PdRhMn2 (space group Cmmm, #65); r2SCAN; V/N: 14 Å³ per atom
BiSF (space group P6_3mc, #186); r2SCAN; V/N: 22 Å³ per atom
pyrochlore V2Y2O7, pressure: 4.5 GPa; r2SCAN; V/N: 11 Å³ per atom
Ag3Ru3MoTa (space group P-6m2, #187); OFR2; V/N: 15 Å³ per atom
AuYSrTe2Se (space group Cmcm, #63); r2SCAN+rVV10; V/N: 28 Å³ per atom
antiperovskite SnSc3C; LDA; V/N: 18 Å³ per atom
AlNbO4 (aluminum niobate) (space group F-43m, #216); LDA; V/N: 23 Å³ per atom
Ba2PdF6 (space group I4/mmm); PBEsol; V/N: 16 Å³ per atom [measured: Ba2PdF6 (Cmce): volume 18.02 Å³/atom (diffraction)]